DFT results

crystal  space group  case  method  remark  magnetic moment [μB/atom]  experiment
manganese germanide (Mn3Ge)  P6_3/mmc  -  r2SCAN-L  -  1.26  Mn3Ge (D0_22, I4/mmm): saturation moment per atom = 0.23 μB (298 K, composition Mn3.4Ge)
KZrF5  P21/c  -  PBE0  -  0.00  -
Fe-Pd-Ni compound Fe2Pd3Ni3  Pmmm  -  PBEsol+SOC  -  1.15  -
manganese iron cobalt germanide (Mn3FeCoGe3)  P6_322  -  r2SCAN meta-GGA  -  1.60  -
zirconium osmium germanide (ZrOsGe)  P-62m  -  r2SCAN meta-GGA  -  0.00  -
Ti7NbN8  Fm-3m  -  r2SCAN meta-GGA  -  0.00  -
NaCeP2Se6  P21/c  -  RPBE  -  0.10  -
europium diselenide  I4/mcm  -  AM05  in its own antiferromagnetic order  0.00  saturation moment per atom = 2.333 μB (tetragonal, single crystal, in a saturating field, 2 K, isothermal magnetisation)
As3 In5 S3  Pmm2  -  r2SCAN+rVV10  -  0.00  -
Ta-V-Fe compound Ta4VFe  C2/m  -  HSE06 hybrid DFT  -  0.38  -
zirconium oxide (Zr2O)  P-31m  -  r2SCAN meta-GGA  -  0.00  -
Cu-Hf-Sn compound Cu2HfSn  Fm-3m  -  r2SCAN meta-GGA  -  0.00  -
Sc6MnSb2  P-62m  -  r2SCAN meta-GGA  -  0.14  -
Al2 As1 P1  P-4m2  -  HSE06 hybrid DFT  -  0.00  -
Ce1 K1 S4 Si1  P2_1  -  r2SCAN+rVV10  -  0.14  -
Ti-Co compound TiCo7  Fm-3m  -1.5% equibiaxial strain in (001)  DFT (PBEsol)  -  1.01  -
indium carbide (InC2)  C2/m  -  r2SCAN+rVV10  -  0.00  -
SrV2O5  Pmmn  -  DFT (PBEsol)  -  0.00  -
skutterudite Sn3Ir2S3  R-3  -  r2SCAN meta-GGA  -  0.00  -
nickel telluride (Ni3Te2)  P2_1/m  -  r2SCAN+rVV10  -  0.06  -
lanthanum rhodium arsenide (LaRh2As2)  P4/nmm  -  r2SCAN meta-GGA  -  0.00  -
beryllium manganese oxide (BeMnO3)  R-3c  -  r2SCAN meta-GGA  -  0.00  -
calcium iron rhodium oxide (Ca2FeRhO6)  P2_1/c  -  r2SCAN+U  -  0.00  -
Ba4 Ca8 F3 H21  P321  -  r2SCAN meta-GGA  -  0.00  -
barium nickel carbide (BaNi2C2)  Cmmm  -  r2SCAN meta-GGA  -  0.00  -
titanium tantalum sulfide (TiTa3S8)  P2/m  -  vdW-DF-cx  -  0.00  -
lanthanum nickel gold nitride (La2NiAuN)  P4/mmm  -  r2SCAN meta-GGA  -  0.16  -
sodium lithium plutonium chloride (Na2LiPuCl6)  R3  -  r2SCAN+rVV10  -  0.50  -
Nb-Mo-In compound NbMo2In9  Fmmm  -  DFT (PBEsol)  -  0.13  -
Cd3Ta(H2PO3)8·4H2O  P1  -  r2SCAN+rVV10  the magnetic order is undecided  0.05  -
zincblende cadmium selenide  F-43m  -  r2SCAN+rVV10  -  0.00  -
KPdTe  Pnma  -  DFT (PBEsol)  -  0.00  -